DFT results

| compound | space group | functional | volume [Å³/atom] | experimental value |
|---|---|---|---|---|
| Ca₂AuN | Cmcm, No. 63 | r2SCAN meta-GGA | 20 | volume 19.89 Å³/atom (diffraction) |
| Mg₂RuRhAs₂ | Ibam, No. 72 | r2SCAN meta-GGA | 17 | - |